First-principles data

- ordered Cd0.5Zn0.5S0.125Se0.875 (P3m1, trigonal), neutral fluorine interstitial, 48 atoms per supercell: r²SCAN calculated largest energy gap near the Fermi level 1.163 eV, calculated energy gap between occupied and unoccupied states 0.000 eV
- intermetallic MoPd4Pt4 (I4/mmm, tetragonal): r²SCAN CIELAB lightness 88, CIELAB red-green coordinate a* 0.00, CIE b* 0.00, CIELAB chroma C* 0.00
- platinum germanide (Pt2Ge) (I4/mmm, tetragonal): r²SCAN mean atomic volume 16.6 A^3/atom
- calcium titanate-type magnesium aluminate, aluminum vacancy, optimal growth conditions for forming the defect: r2SCAN with HSE06 band edges formation energy with the Fermi level at midgap -0.43 eV
- cobalt manganese oxide (CoMn2O6) (C2/m, monoclinic), T/K = 300: r2SCAN+U+rVV10 κL along a in a single 100 nm grain 34 W/(m K), lattice thermal conductivity along the b axis within a single 100 nm grain 87 W/(m K), c-axis κph within one 100 nm crystallite 27 W/(m K)
- ordered AlSb0.25As0.75 (P-43m, cubic), hole trapped by its own lattice distortion: r2SCAN+rVV10 (remark: no self-trapped carrier was found) self-trapping energy EST 0.00 eV
- intermetallic La2In2Ga (C2/m, monoclinic): r²SCAN average interband contribution to Im(ε) in the 800–2500 nm range 30
- Mg2AsN3 (Cmc21), at 600 K: r²SCAN size of cubic forces relative to harmonic forces in per cent for classical thermal motion 20, four-phonon percentage of the total scattering rate of heat-carrying phonons 5, coherences' conductivity κC as a percentage of total lattice thermal conductivity 3
- Pm-3m HfIr3(100)/P6_3/mmc SrCuAs(10-10): r2SCAN+rVV10 shortest nearest-neighbour distance across the interface 2.45 Å, interface dipole 1.51 eV
- TeO2 (C2): r²SCAN (remark: without LO-TO splitting) highest Γ-point phonon frequency 782 cm⁻¹ [observed: TeO2 (alpha-TeO2 tetragonal, P41212): highest zone-centre phonon = 784 cm⁻¹ (single crystal, polarized Raman)]
- GeSi2S6 (C2/c): r2SCAN+SOC r2SCAN band gap with spin-orbit coupling 2.06 eV
- rhodium(III) sulfide (Rh2S3) (Pbcn, orthorhombic): r²SCAN mean LO phonon frequency ωLO 29 meV
- intermetallic Hf2Nb2Al3 (P6/mmm, hexagonal): r²SCAN real part ε1 of the complex permittivity for 633 nm light -3.1, absorptive part ε2 of the complex permittivity for 633 nm light 30
- Li2Cr(PO4)2 (Cc, monoclinic): r2SCAN+U average Bader volume per Li atom 3.4 Å^3, average Bader volume per Cr atom 6.8 Å^3, average Bader volume per P atom 2.8 Å^3, average Bader volume per O atom 16.0 Å^3
- intermetallic Ti3CuZn2 (P4/mmm, tetragonal): GGA-PBEsol compression modulus 127 GPa
- Ni2CuIn (I4/mmm): r²SCAN Ni-site Vzz 1.91 ×10²¹ V/m², (Vxx − Vyy)/Vzz at the Ni site 0.00, unsigned quadrupole coupling constant (QCC) of Ni 7.47 MHz, position of the highest-frequency peak in the nickel NQR spectrum 3.74 MHz, Cu-site Vzz -1.75 ×10²¹ V/m², (Vxx − Vyy)/Vzz at the Cu site 0.00
- cesium pentafluoroaluminate (Cs2AlF5) (Pmn2_1, orthorhombic): r²SCAN electron effective mass along the a axis 0.52 m_0, electron effective mass along [001] 0.54 m_0, electron effective mass along b 0.56 m_0
- CuAu(101) bonded to Ta-terminated TaN(0001) (tungsten carbide type): r2SCAN+rVV10 work of separation 4.43 J m⁻², work of adhesion Wad (at most 2γ_metal) 2.81 J m⁻², wetting angle θ 0 deg, interlayer distance at the interface 2.23 Å
- dicalcium aluminate (Ca2Al2O5) (Fmmm, orthorhombic), oxygen vacancy, crystallographic site 8f, atomic coordinates (0.25, 0.25, 0.25): HSE (remark: further charges may be stable) trap level Et − Ev (2+/1+) 3.01 eV, trap depth Ec − Et (2+/1+) 2.15 eV, trap level Et − Ev (1+/0) 3.73 eV, trap depth Ec − Et (1+/0) 1.43 eV
- actinium palladium tantalum oxide (AcPdTaO6) (P-31c, trigonal): r²SCAN Ac-site Vzz -23.7 ×10²¹ V/m², (Vxx − Vyy)/Vzz at the Ac site 0.00, Ta-site Vzz 9.77 ×10²¹ V/m², (Vxx − Vyy)/Vzz at the Ta site 0.00, unsigned quadrupole coupling constant (QCC) of Ta 749 MHz, position of the highest-frequency peak in the tantalum NQR spectrum 160 MHz
- MnTl2SnPo4 (I-42m, tetragonal): r2SCAN+rVV10 energy above the ground-state hull 0.0 meV atom⁻¹, crystal binding energy relative to isolated atoms 2.91 eV per atom, volumetric mass density 8.72 g/cm³, formation energy with SOC -0.153 eV per atom
- strontium molybdenum cadmium oxide (Sr2MoCdO6) (Fm-3m, cubic), cell parameters taken from Sr2UCdO6: r²SCAN (remark: doubtful) hole conductivity effective mass (directional harmonic mean) 1.762 m_0
- Mn12O7F17 (P1, triclinic): HSE calculated energy gap 1.19 eV
- InSb (P3m1), Se substituting for In, 1 in 18: HSE calculated largest energy gap near the Fermi level 0.369 eV, net spin magnetisation per cell 1 μ_B, maximum local spin moment 0.042 μ_B [observed: undoped InSb (cubic, F-43m): band gap = 0.18 eV (300 K)]
- Zr2CoSi2 (C2/m): r²SCAN enthalpy of formation -0.90 eV per atom
- magnesium scandium sulfide (MgSc2S3) (C2/m, monoclinic): r²SCAN modulus of elasticity in shear 58 GPa, Young's modulus 145 GPa
- ordered TiSi0.5Ge0.5O4 (I-4m2, tetragonal): GGA-PBEsol static dielectric constant 29.0
- Nb2PS10 (P2_12_12, orthorhombic), (0 2 1) facet, top layer P, then S, S and 8 S: r2SCAN+rVV10 E_surf 0.27 J m⁻²
- ordered Zr3Ga0.5Al0.5 (P-6m2, hexagonal): r²SCAN electronic DOS in a window of about ±0.4 eV centered on the Fermi energy 0.813 states/eV per atom
- Co4GeB (Pnma, orthorhombic): r²SCAN volumetric mass density 8.60 g/cm³, formation energy with respect to competing phases 83 meV atom⁻¹, crystal binding energy relative to isolated atoms 4.88 eV per atom, N(EF) 0.49 per eV per atom
- rubidium silver niobium oxide (Rb2AgNbO4) (I-4, tetragonal): r²SCAN average Bader volume per Rb atom 25.6 Å^3, average Bader volume per Ag atom 22.1 Å^3, average Bader volume per Nb atom 11.8 Å^3, average Bader volume per O atom 17.6 Å^3
- intermetallic La7Ni3 (P6_3mc, hexagonal): r²SCAN (remark: without LO-TO splitting) highest Γ-point phonon frequency 135 cm⁻¹